Calculations on osmium tetraoxide in I-42m (at 2 GPa) with MVS (remark: doubtful) yield a hole mass (harmonic mean over directions) of 4.407 m_e.
With GLLB-SC, we obtain for Zn2Cd4Se3Te3 in Cm a hole mass (harmonic mean over directions) of 0.209 m_e.
With DFT (PBEsol), we obtain for zinc metasilicate in Amm2 (remark: doubtful) a hole mass (harmonic mean over directions) of 1.804 m_e.
With DFT (PBEsol), we obtain for SrPbTeO6 in P312 a hole mass (harmonic mean over directions) of 4.255 m_e, a shear modulus (Hill average) of 38.99 GPa, a Young's modulus (Hill average) of 101.7 GPa, an elastic constant C11 of 188.2 GPa and an elastic constant C12 of 100.4 GPa.
Calculations on InGa3Te2Se2 in R3m with r²SCAN+D3(BJ) yield a hole mass (harmonic mean over directions) of 0.228 m_e.
With optB88-vdW, we obtain for CsGeO6Cl in P312 (-1.6% uniaxial strain along [11-20]) (remark: doubtful) a hole mass (harmonic mean over directions) of 5.259 m_e.
With r²SCAN+rVV10, we obtain for CaSc2Te4 in I422 a hole mass (harmonic mean over directions) of 0.654 m_e.
With r²SCAN+SOC, we obtain for diyttrium triselenide in R-3c a hole mass (harmonic mean over directions) of 0.492 m_e.
Calculations on P2SSe2 in C2/m (at 0.5 GPa) with r²SCAN+D3(BJ) yield a hole mass (harmonic mean over directions) of 0.276 m_e.
With hybrid DFT (HSE06), we obtain for In4AlP5 in Imm2 a hole mass (harmonic mean over directions) of 0.245 m_e.
Calculations on Mg2ZnCd3Se4Te2 in P1 with DFT (PBEsol) (remark: doubtful) yield a hole mass (harmonic mean over directions) of 0.259 m_e.
With DFT (PBEsol), we obtain for Al3GaBP5 in Cm (+2% [001] uniaxial strain, lateral dimensions fixed) a hole mass (harmonic mean over directions) of 0.290 m_e, an energy relative to the unstrained cell of 3.415 meV/atom and a uniaxial stress, positive in tension of 3.006 GPa.
Calculations on SnGe3SeS2Te in Pm with DFT-LDA yield a hole mass (harmonic mean over directions) of 0.623 m_e.
With rev-vdW-DF2, we obtain for Zn2CdHgS4 in P-42m a hole mass (harmonic mean over directions) of 0.226 m_e, a highest zone-centre vibration of the computed cell of 293.7 cm⁻¹ and an energy of mixing from Cd3HgS4 and Zn3HgS4 in the P-43m structure of 4.354 meV/atom.
Calculations on CdZn2HgTe4 in I-4 with GLLB-SC yield a hole mass (harmonic mean over directions) of 0.142 m_e.
Calculations on PbZn5Se2Te4 in P3m1 with DFT (r2SCAN) yield a hole mass (harmonic mean over directions) of 0.339 m_e.
With DFT-LDA, we obtain for KNaLiSb in R3m (remark: doubtful: the gap is so narrow that the bands may be inverted) a hole mass (harmonic mean over directions) of 0.494 m_e.
With DFT (PBEsol), we obtain for Mg2CdZnTe4 in P-4m2 a hole mass (harmonic mean over directions) of 0.293 m_e, a shear modulus (Hill average) of 14.34 GPa, a Young's modulus (Hill average) of 38.51 GPa, an elastic constant C11 of 64.61 GPa and an elastic constant C12 of 22.71 GPa.
With WC, we obtain for Cd2ZnS2Se in P3m1 (at 3 GPa) a hole mass (harmonic mean over directions) of 0.249 m_e.
Calculations on ScSb5Te9 in P3m1 with rVV10 (remark: doubtful: the gap is so narrow that the bands may be inverted) yield a hole mass (harmonic mean over directions) of 0.118 m_e.
With DFT (PBEsol), we obtain for Ga2Se2Te in I41md a hole mass (harmonic mean over directions) of 0.371 m_e and a median energy of the optical transitions of 4.516 eV.
Calculations on In3B2P3As2 in Imm2 with r²SCAN+rVV10 (remark: doubtful: the gap is so narrow that the bands may be inverted) yield a hole mass (harmonic mean over directions) of 0.129 m_e.
With r²SCAN+rVV10, we obtain for SrZnW2O8 in I-4 (remark: doubtful) a hole mass (harmonic mean over directions) of 2.077 m_e.
Calculations on NaAgO2 in C2/c with AK13 yield a hole mass (harmonic mean over directions) of 3.105 m_e.
Calculations on In2Al5As6P in R3m with DFT (r2SCAN) yield a hole mass (harmonic mean over directions) of 0.296 m_e.
With DFT-LDA, we obtain for delafossite CuAlO2 in R-3m (+2% uniaxial strain along [0001], other dimensions held) (remark: doubtful) a hole mass (harmonic mean over directions) of 1.863 m_e. When unstrained CuAlO2 (delafossite 3R, R-3m) is measured, the hole mass is 0.6 m_e (single crystal, in the basal plane, 300 K, ARPES).
With DFT-LDA, we obtain for C3H9ClPb in P21/m (at 4 GPa) (remark: doubtful) a hole mass (harmonic mean over directions) of 1.792 m_e.
With DFT (PBEsol), we obtain for BeMg2Zn2SeTe4 in Cm a hole mass (harmonic mean over directions) of 0.339 m_e.
Calculations on SnHg3S4 in P-43m with DFT (r2SCAN) yield a hole mass (harmonic mean over directions) of 0.918 m_e, an elastic constant C11 of 59.47 GPa, an elastic constant C12 of 48.34 GPa and an elastic constant C44 of -6.49 GPa.
Calculations on copper(II) tantalate in Imm2 with DFT (PBEsol) yield a hole mass (harmonic mean over directions) of 2.055 m_e, a shear modulus (Hill average) of 87.83 GPa, a Young's modulus (Hill average) of 224.6 GPa, a largest spin moment on one atom of 0.577 μB, a Poisson's ratio (Hill average) of 0.279 and a longitudinal speed of sound in a polycrystal of 5.977 km/s.
Calculations on HfPt2O6 in P-31m with DFT (PBEsol) (remark: doubtful) yield a hole mass (harmonic mean over directions) of 2.059 m_e.
Calculations on Tl2Se5 in C2/m with OFR2 (remark: doubtful) yield a hole mass (harmonic mean over directions) of 0.697 m_e.